Calculated properties

BaMg₂SeS₂ (Immm, No. 71), -3% uniaxial strain along [001] | PET-OMat-S+D3(BJ) (machine-learned potential) | average volume per atom: 23.3 A^3/atom
Pb4La2O7 (C2/m) | DFT (r2SCAN) | average volume per atom: 20.5 A^3/atom; vs experimental value: Pb4La2O7 (P-1): volume = 19.57 Å³/atom (293 K, diffraction)
dithallium oxide (R3̄m, No. 166), +0.75% uniaxial strain along [11-20] | PET-MAD-S 1.6+D3(BJ) (machine-learned potential) | average volume per atom: 23.0 A^3/atom; vs experimental value: unstrained Tl2O (R-3m): volume = 22.51 Å³/atom (diffraction)
BaSr₂Ge₃O₉ (P1̄, No. 2) | DFT (r2SCAN) | average volume per atom: 15.5 A^3/atom
Y10RhAl3 (P63/mmc) | DFT (r2SCAN) | average volume per atom: 27.6 A^3/atom
C₁₈H₁₃NO₄ (P1̄, No. 2) | r2SCAN+rVV10 | average volume per atom: 9.2 A^3/atom
MgHfIrAl (F4̄3m, No. 216) | SCAN | average volume per atom: 16.2 A^3/atom
HfTiGeSi3 (C2) | DFT (PBEsol) | average volume per atom: 15.2 A^3/atom